Simulation summary

Formula	Space group	System	Theory	Remark	Calculated band gap [eV]	experiment
lithium thulium oxide	No. 14	-	r2SCAN meta-GGA	4f levels left out	5.0	-
cesium dichloroiodide	No. 166	-	AM05	-	2.2	-
ZrSiC2	No. 156	-	PBE0	-	2.2	-
cubic boron nitride	-	-	r2SCAN+rVV10	-	4.9	band gap = 6.22 eV (zincblende)
Ra2AuP	No. 166	-	HSE06 hybrid DFT	-	1.0	-
CsN3	C2/m	-	HSE06 hybrid DFT	-	5.6	-
Sr(HF)2(HF2)F	No. 1	-	HSE06 hybrid DFT	-	9.5	-
Na2(BF4)(BH4)	No. 156	-	HSE06 hybrid DFT	-	7.7	-
cesium hexafluorobromate	No. 148	-	G0W0 with spin-orbit coupling	-	7.2	-
zinc-blende aluminum antimonide	-	+1.5% axial strain in the [110] direction	GLLB-SC	-	1.9	unstrained AlSb (zincblende, F-43m): band gap = 1.58 eV (300 K)
Sm3BiO7	No. 38	-	r2SCAN meta-GGA	4f levels left out	2.0	-
rock-salt sodium bromide	No. 225	-	DFT (PBEsol)	-	4.1	band gap = 7.5 eV (NaCl structure, approximate value)
Y2Ti3MoO12	P-1	-	HSE06 hybrid DFT	-	3.5	-
Hf2TaC3	P-3m1	-	PBE+SOC	-	0.0	-
Cs2LiAlI6	No. 225	-	r2SCAN+rVV10	-	1.4	-
dimanganese boride	No. 62	-	r2SCAN meta-GGA	-	0.0	Mn2B (phase not stated): band gap = 0 eV (a metal, no gap)